compound, space group, case, theory, remark, result, experiment
PbYInCl6, "P-31c, no. 163", -, r2SCAN+rVV10, -, average volume per atom 32.0 A^3/atom, -
Ag2Cu2O3, "I41/amd, no. 141", -, r2SCAN meta-GGA, -, formation energy per atom -0.51 eV/atom, -
FeNi5Ir2, "Pbam, no. 55", -, r2SCAN meta-GGA, -, Fe-site μ_spin magnitude (incl. SOC) 3.15 μ_B; Ni-site μ_spin magnitude (incl. SOC) 0.83 μ_B; Ir-site μ_spin magnitude (incl. SOC) 0.61 μ_B; net spin magnetic moment including spin–orbit interaction 8.19 μB per formula unit, -
1T-HfS2, P-3m1, holes, r2SCAN + SOC, "The undoped crystal's own electrons and holes change the coefficient by 10 μV/K or more up to 10¹⁸ per cm³ at 900 K, and the second set's often at heavier doping and lower temperature too. Those values hang on the gap, and on giving electrons and holes the same relaxation time. r2SCAN usually makes a gap too narrow. HSE06 gives these bands a gap of 1.84 eV", Seebeck coefficient at 300 K and a carrier concentration of 1e+18 cm⁻³ 581 μV K⁻¹; Seebeck coefficient at 300 K and a carrier concentration of 1e+19 cm⁻³ 382 μV K⁻¹; Seebeck coefficient at 300 K and a carrier concentration of 1e+20 cm⁻³ 184 μV K⁻¹; Seebeck coefficient at 300 K and a carrier concentration of 1e+21 cm⁻³ 47 μV K⁻¹, -
Co7Pd, "P-6m2, no. 187", +0.5% (10-10) biaxial strain, PBEsol+DMFT, -, largest screened d-shell local moment in the paramagnetic phase 0.909 μ_B; largest instantaneous d-electron local moment 1.660 μ_B; quasiparticle mass enhancement 1/Z 2.376, -
Sr2ZnNbO6, "P21/c, no. 14", -, r2SCAN meta-GGA, -, mean Bader basin volume V_Bader of Sr 15.8 Å³; mean Bader basin volume V_Bader of Zn 7.9 Å³; mean Bader basin volume V_Bader of Nb 8.7 Å³; mean Bader basin volume V_Bader of O 12.9 Å³, -
C8H6Cl2CuN2, "C2/m, no. 12", -, r2SCAN+rVV10, -, number of electrons in occupied 1s states per H atom 0.7; occupied H 1s band center relative to the valence band maximum -5.92 eV; number of electrons in occupied 3p states per Cl atom 5.6; occupied Cl 3p band center relative to the valence band maximum -1.65 eV, -
CdGa2SiAs4, "I-42m, no. 121", -, HSE06 hybrid DFT, -, bulk modulus K 71 GPa, -
CsInI3, "R-3, no. 148", -0.75% (0001) biaxial strain, r2SCAN meta-GGA, -, average volume per atom 45.3 A^3/atom, -
Mg2Au3Sn, P4/mmm, -, r2SCAN meta-GGA, -, 450 nm reflectance 78 %; 550 nm reflectance 78 %; 633 nm reflectance 82 %; 650 nm reflectance 82 %, -
Rh4ZnIn3, "P4/mmm, no. 123", -, r2SCAN meta-GGA, -, ε2 at 0.5 eV excluding the intraband (Drude) term 25; ε2 at 0.75 eV excluding the intraband (Drude) term 22; ε2 at 1 eV excluding the intraband (Drude) term 24; ε2 at 1.25 eV excluding the intraband (Drude) term 22; ε2 at 1.5 eV excluding the intraband (Drude) term 22; ε2 at 2 eV excluding the intraband (Drude) term 19, -
amorphous Si50N34H16 at 2.310 g/cm³, -, -, r2SCAN+rVV10, a learned potential made the glass; this method failed its lab check; its conductivities tend to be low, kAF (T = 300 K) 0.776 W/mK; Dth at 300 K 0.439 mm²/s, -
La5Co2Te, I4/mcm, -, r2SCAN meta-GGA, -, formation energy per atom -0.41 eV/atom, -
MoN, P63/mmc, "(10-10) surface, ending in N over 2 Mo", r2SCAN meta-GGA, -, vacuum work function 4.82 eV, MoN (phase not stated): work function 5.33 eV (capacitor top electrode material)
AgBO2, I-42d, -, DFT (PBEsol), -, wavenumber of the lowest-lying optical phonon at the Brillouin zone centre (negative if imaginary) 106.3 cm-1; directionally averaged lattice thermal conductivity κL at 300 K 7.666 W/mK; lattice thermal conductivity perpendicular to the c axis at 300 K 7.632 W/mK; c-axis lattice thermal conductivity at 300 K 7.733 W/mK; average lattice thermal conductivity of the isotopically pure crystal at 300 K 7.749 W/mK; average high-frequency dielectric constant 4.832, -
scheelite ScVO4, -, -, HSE06 hybrid DFT, -, calculated energy band gap 3.98 eV, "ScVO4 (I41/amd): optical gap 3.49 eV (77 K, lowest band of the luminescence excitation spectrum)"
beta-Ga2O3, "C2/m, no. 12", H_i–Be_Ga pair, r2SCAN meta-GGA, -, "pairing energy ((Be_Ga–H_i) (q = +1) from Be_Ga (q = 0) + H_i (q = +1), energy released on pairing) 0.46 eV; pairing energy ((Be_Ga–H_i) (q = 0) from Be_Ga (q = -1) + H_i (q = +1), energy released on pairing) 0.96 eV", -
amorphous 67.4HfO2-27.4MgO-5.3Al2O3 (mol%), -, -, r2SCAN+rVV10, a learned potential made the glass, material density 7.690 g/cm³; modulus of elasticity 141.237 GPa; average coordination number of the cations 5.792; average bond length 2.063 Å; ΔE_form -3.516 eV/atom, -
Cu2In2SeS3, "C2, no. 5", V_In defect, r2SCAN with HSE06 band edges, further charges may be stable, (0/-1) level relative to the valence band maximum 0.23 eV; (0/-1) level's depth below the conduction band minimum 0.86 eV; (-1/-3) level relative to the valence band maximum 0.80 eV; (-1/-3) level's depth below the conduction band minimum 0.29 eV, -
Ti5GaSb2, "I4/mcm, no. 140", -, r2SCAN meta-GGA, -, unscreened free-carrier plasma energy ħω_p 2.51 eV; minimum unscreened plasma energy over polarizations 1.77 eV; lowest plasmon energy ħω_pl 18.43 eV; solar energy absorption of an opaque layer 47 %; visible light transmittance of a 10 nm film 32 %; width of the photon-energy range with hyperbolic dispersion 0.00 eV, -
LiTa6Nb12C15S6, P-31m, -, r2SCAN meta-GGA, -, D_calc 8.27 g/cm³; energy relative to competing phases 37 meV/atom; cohesive energy of the solid 7.28 eV/atom; D(EF) 0.29 per eV per atom, -
La6Co13Pb, "I4/mcm, no. 140", -, r2SCAN meta-GGA, -, net spin magnetic moment including spin–orbit interaction 20.74 μB per formula unit, -
PbBe2(BO3)2, P-1, -, r2SCAN meta-GGA, -, E(VB) − E(VB−1) 0.76 eV, -
K2H7P3O9(001) surface, "P-1, no. 2", "KO2-terminated, with K beneath", r2SCAN meta-GGA, -, E_surf 0.27 J/m2, -